Calculated properties

formula	space group	case	method	remark	result	experiment
CuMg₂InS₄	I4̄2m, no. 121	temperature: 600 K	r2SCAN	-	lattice thermal conductivity (a) 3.9 W/(m K); lattice thermal conductivity (b) 3.9 W/(m K); lattice thermal conductivity (c) 2.9 W/(m K)	-
Ag₂TlGaSSe₃	P1, no. 1	-	r2SCAN	-	formation energy -0.41 eV per atom	-
EuPd₂P₂	I4/mmm, no. 139	-	r2SCAN	-	interband ε2 (0.5 eV) 62; interband ε2 (0.75 eV) 33; interband ε2 (1 eV) 14; interband ε2 (1.25 eV) 11; interband ε2 (1.5 eV) 13; interband ε2 (2 eV) 15	-
gallium orthophosphate	I4̄, no. 82	-	DSH	-	calculated band gap 9.84 eV	GaPO4 (P3121): band gap 7.1 eV
CoSeO₄·5H₂O	P1̄, no. 2	-	r²SCAN+U+rVV10	-	elastic constant (C24) 1.1 GPa; elastic constant (C25) -4.5 GPa; elastic constant (C26) -5.0 GPa; elastic constant (C34) -5.6 GPa; elastic constant (C35) -3.7 GPa; elastic constant (C36) -1.7 GPa	-
Ba3FeSbO7	I4mm	-	r²SCAN+U and HSE06	-	electronic permittivity 4.19; ionic permittivity 13.6; refractive index 2.05; birefringence 0.061; reflectance below the gap 0.118; electronic polarisability 22.3 Å³ per formula unit	-
ilmenite potassium metaantimonate	-	-	HSE06	-	calculated band gap 4.37 eV	-
CaAlSiO4F	C2/c	at 600 K	r2SCAN	-	lattice thermal conductivity 4.1 W/(m K); isotopically pure lattice thermal conductivity 4.1 W/(m K); lattice thermal conductivity in 100 nm grains 3.6 W/(m K); lattice thermal diffusivity 1.2 mm²/s; isochoric heat capacity 3.41 MJ/(m³ K); heat capacity weighted anharmonic linewidth percent of frequency 3.8	-
FeIrO4	I41md	-	r2SCAN	-	largest atomic moment 3.63 μB; magnetisation 0.00 T; lead of parallel spins over the best other order -11 meV per magnetic atom	-
Au₄AgSn	-	(010) surface slab, roughly 13 angstroms thick, using the ordered phase's crystallographic axes, outermost gold atoms replaced by indium	PBEsol	-	calculated band gap 0.00 eV	-
Hf₄BiSbAs₂	P6̄m2, no. 187	-	r2SCAN	-	bulk modulus 117 GPa	-
V₂GaGe₂	Cmce, no. 64	-	r2SCAN	-	largest spin moment within a sphere 0.59 μB	-
TiNb₄Sn	Cmmm, no. 65	-	r2SCAN	-	field gradient Vzz (Ti) -3.98 ×10²¹ V/m²; field gradient's asymmetry (Ti) 0.26; quadrupole coupling size (Ti) 23.8 MHz; highest NQR line (Ti) 5.06 MHz; field gradient Vzz (Sn) 3.52 ×10²¹ V/m²; field gradient's asymmetry (Sn) 0.94	-
L1₁-ordered PtCu	-	-	r2SCAN	-	reflectance (450 nm) 60 %; reflectance (550 nm) 64 %; reflectance (633 nm) 67 %; reflectance (650 nm) 68 %	-
Ta₅Ni₄P₄	I4/m, no. 87	partner: Zn(0001)	a learned potential, on a structure that it relaxed and DFT didn't	-	work of adhesion to Zn(0001) by a learned potential, on a structure that it relaxed and DFT didn't 3.05 J/m²; wetting ratio with Zn(0001) by a learned potential, on a structure that it relaxed and DFT didn't 2.54	-
Y₃BiTe₂	Immm, no. 71	-	r²SCAN+rVV10	-	bulk modulus 65 GPa	-
Nb₂PdAu	P4/mmm, no. 123	-	r2SCAN	-	wavelength (dip in reflectance) 410 nm; reflectance (dip in reflectance) 48 %	-
chalcopyrite magnesium silicon nitride	I4̄2d, no. 122	temperature: 300 K	r2SCAN	-	lattice thermal conductivity 63 W/(m K); isotopically pure lattice thermal conductivity 68 W/(m K); lattice thermal conductivity in 100 nm grains 29 W/(m K); lattice thermal diffusivity 27 mm²/s; isochoric heat capacity 2.38 MJ/(m³ K); heat capacity weighted anharmonic linewidth percent of frequency 0.36	MgSiN2 (Pna21): thermal conductivity 23 W/(m K) (ceramic, 300 K)
ZrSn₂S₄Se₂	Cm, no. 8	ε_[010] = +1.6%, uniaxial	rev-vdW-DF2	-	calculated band gap 0.30 eV	-
SiCCl₃F₃	C2/m, no. 12	-	r²SCAN+rVV10	-	distance to the next valence band 0.00 eV	-
Mo₃N	P6̄m2, no. 187	-	RPA@r²SCAN	-	formation energy -0.05 eV per atom	-
Nb2MnCo3	P63/mmc	-	r2SCAN	-	formation energy -0.08 eV per atom	-
C₁₃H₁₆N₂O₃Pd	P1̄, no. 2	-	r²SCAN+rVV10	-	distance to the next valence band 0.15 eV	-
film of orthorhombic NiGe (001) on cubic BeSe (100)	-	-	r²SCAN+rVV10 with HSE06 band edges	this method failed a lab check: a barrier's change between two metals on one substrate	electron barrier 1.71 eV; hole barrier 1.63 eV	-
La₃OsO₇	Cmcm, no. 63	Mössbauer hyperfine parameters of 189Os	r2SCAN	-	isomer shift against a source of ¹⁸⁹Ir (Os) 0.05 mm/s	-
ScCo₄P₂	P4₂/mnm, no. 136	-	r2SCAN	-	largest spin moment within a sphere 1.08 μB; mean spin splitting in the top 1 eV of filled states 0.019 eV; mean spin splitting in the bottom 1 eV of empty states 0.028 eV; largest spin polarisation of a current 0.0 %; best other order less best altermagnet 17 meV per magnetic atom	-
AgZn₂AlTe₄	I4̄2m, no. 121	N at the Te position (NTe), growth conditions giving the lowest defect formation energy	r²SCAN+rVV10 with HSE06 band edges	-	formation energy with Fermi level in mid gap 3.10 eV	-
CsTlIn₂Cl₄	P2/m, no. 10	constrained to the RbTlIn₂Cl₄ lattice	PET-OMat-S (machine-learned potential)	-	shear modulus (Hill average) 6.40 GPa; Young's modulus (Hill average) 17.37 GPa; Poisson's ratio (Hill average) 0.356; longitudinal speed of sound in a polycrystal 2.612 km/s; transverse speed of sound in a polycrystal 1.234 km/s; elastic Debye temperature 126.4 K	-
NiMn₂Te₄	C2/m, no. 12	-	r2SCAN	-	states at the Fermi level 0.35 per eV per atom	-
CaRuB	P4/nmm, no. 129	-	r²SCAN+rVV10	-	elastic constant (C11) 147 GPa; elastic constant (C12) 51.7 GPa; elastic constant (C13) 8.6 GPa; elastic constant (C33) 47.2 GPa; elastic constant (C44) 11.2 GPa; elastic constant (C66) 77.5 GPa	-
YHf₂Ga₉	P4/mmm, no. 123	-	r2SCAN	-	absorption of a small sphere in water (400 to 700 nm) 12 μm²/μm³; absorption of a small sphere in water (700 to 1350 nm) 3.8 μm²/μm³	-
tetragonal PdS (110)/cubic K₂Pt (110) interface, lattice match 2	-	-	r²SCAN+rVV10	-	work of separation 1.21 J/m²; shortest distance across 2.18 Å; interface dipole 3.36 eV	-